NaOsO3 (Pnma) by vdW-DF2 -> bulk modulus B 143 GPa; vs lab value: bulk modulus = 152 GPa (orthorhombic perovskite, synchrotron XRD compression to 41 GPa)